compound; space group; case; functional; result; observed
EuIr₂Si₂; I4/mmm; -; PBE0; θD 385 K; Debye temperature 270 K (single crystal, calorimetric, low-temperature specific heat)
NaGaTe₂; I4/mcm; T = 300 K; r2SCAN+rVV10; "κ-weighted median phonon group velocity for transport along the least conductive direction 1.2 km/s; median τph (heat carriers, lowest-κ direction) 4.7 ps"; -